compound; symmetry; system; measured; method; remark; result
caesium bismuth bromide perovskite; -; Br-site Te (next to 2 Bi), 1-in-18 replacement; undoped Cs3Bi2Br9 (P-3m1): optical gap 2.62 eV (powder, absorption edge); HSE06; -; "calculated largest gap near E_F 1.360 eV; calculated HOMO-LUMO gap 0.782 eV; M_tot per cell 1 Bohr magnetons; largest atomic spin magnetic moment 0.590 Bohr magnetons"
ZnY6GeN8; No. 111; Ge-site Si, 1-in-4 replacement; -; HSE06; -; "calculated largest gap near E_F 1.545 eV; calculated HOMO-LUMO gap 1.545 eV"
Mg2ScNbO6 (magnesium scandium niobium oxide); No. 146; Nb-site Ru, 1-in-4 replacement; -; r²SCAN; -; "calculated largest gap near E_F 1.655 eV; calculated HOMO-LUMO gap 1.655 eV"
kesterite CZGeS; -; Cu-site Re (site 1 of 2), 1-in-10 replacement; undoped Cu2ZnGeS4 (I-4): band gap 2.25 eV (single crystal, spectroscopic ellipsometry at room temperature); AM05; -; "calculated largest gap near E_F 0.265 eV; calculated HOMO-LUMO gap 0.000 eV"
magnesium dioxide (MgO2); No. 205; -; MgO2 (Pa-3): optical gap 4.41 eV (nanostructure, UV-Vis absorption); LAK; -; "calculated largest gap near E_F 4.853 eV; calculated HOMO-LUMO gap 4.853 eV"
Mg3ZnSi2O8; R-3m; N substituting for O (3-fold site), 1 in 16; -; r2SCAN+D3(BJ)-ATM; -; "calculated largest gap near E_F 2.564 eV; calculated HOMO-LUMO gap 0.562 eV"
NaRb2AsF6; No. 225; -; -; LDA; -; "calculated largest gap near E_F 4.462 eV; calculated HOMO-LUMO gap 4.462 eV"
Pb3Sn3S4Se2; P-1; neutral Sn-on-Pb antisite (site 1 of 2), 36-atom cell; -; HISS; doubtful: the cells may differ in a second way, such as a distortion that only some of them made, so their differences needn't come from the stated change; "calculated largest gap near E_F 0.468 eV; calculated HOMO-LUMO gap 0.468 eV"